First-principles data

According to r2SCAN+DMFT at 600 K with a fixed double counting, CaFe4B4 in P42/n has a proportion of states on the magnetic ions at the poorer edge of the DMFT band gap, defined as 0 if the gap is absent or set by a broad band of 0.00 %.
At the AM05 level, monoclinic Pb3STeSe in C2/m (remark: doubtful) shows a CBM effective mass of 0.13 m_0.
At the r2SCAN level, trigonal Rb2MgFeH6 in P-3m1 (at T = 300 K) shows a lattice thermal conductivity of 7.7 W/m·K, an isotopically pure κph of 8.8 W/m·K, a κph with boundary scattering for 100 nm grains of 5.9 W/m·K, a phonon thermal diffusivity Dph of 5.3 mm²/s and a constant-volume heat capacity of 1.45 MJ/(m³ K).
At the HSE06 level, Sn replacing In (Sn_In) in monoclinic CaInF5 in C2/c shows a (1+/1-) charge transition level above the VBM of 5.70 eV and a (1+/1-) charge transition level below the CBM of 1.67 eV.
At the r2SCAN+rVV10 level, rhombohedral copper indium telluride in R3m shows an EFG Vzz (Cu) of 6.01 ×10²¹ V/m², an EFG asymmetry parameter η at the Cu site of 0.00, a modulus of the copper nuclear quadrupole coupling e²Qq/h of 32.0 MHz, a max. NQR freq. (Cu) of 16.0 MHz, an EFG Vzz (In) of -10.0 ×10²¹ V/m² and an EFG asymmetry parameter η at the In site of 0.00.
According to r2SCAN, tetragonal SrLa14Mg in P4/mmm has a resistivity–mean free path product along the worst axis of 26.4 ×10⁻¹⁶ Ω m² and a degree of spin polarization of the current of -1 %.
At the r2SCAN+rVV10 level, TaHTe2 in R3m shows a m*_DOS (electrons) of 1.6 m_0, a NC (300 K) of 4.9e+19 cm^-3, a CB1–CB2 separation of 0.93 eV, a hole mass of 1.5 m_0, a m*_DOS,h of 6.0 m_0 and a NV (300 K) of 3.7e+20 cm^-3.
At the r2SCAN level, a neutral C-site vacancy (V_C) in orthorhombic Ti4C3O in Cmmm (4e (0.25, 0.25, 0), C-rich environment) shows an E_f of 1.0 eV.
According to r2SCAN+U, Magnéli phase V8O15 has a volume of 10 Å³/atom. As measured, it has a volume of 9.90 Å³/atom (diffraction).
According to r2SCAN, Na replacing Pb (Na_Pb) (site 1 of 3) in trigonal Pb6Se5Te in P-3m1 (substituted fraction x = 1/18) has a substitutional energy of -0.6 eV.
According to r2SCAN+SOC, electrons in SrRh2Ga2 in Fddd (remark: The undoped crystal's own electrons and holes change the coefficient by 10 μV/K or more up to 10¹⁹ per cm³ at 300 K, up to 10²⁰ at 600 K and up to 10²¹ at 900 K, and the second set's often at heavier doping and lower temperature too. Those values hang on the gap, and on giving electrons and holes the same relaxation time. HSE06 gives these bands a gap of 0.05 eV) has a highest power factor normalised by the relaxation time at room temperature of 77 ×10¹⁰ W/(m K² s), a highest power factor normalised by the relaxation time at 600 K of 140 ×10¹⁰ W/(m K² s) and a highest power factor normalised by the relaxation time at 900 K of 140 ×10¹⁰ W/(m K² s).
At the r2SCAN level, tetragonal Ba3Cu3Sc4O12 in I4/mcm (at T = 300 K) shows a phonon thermal conductivity along the a axis of 2.0 W/m·K, a phonon thermal conductivity along b of 2.0 W/m·K and a lattice thermal conductivity along [001] of 3.0 W/m·K.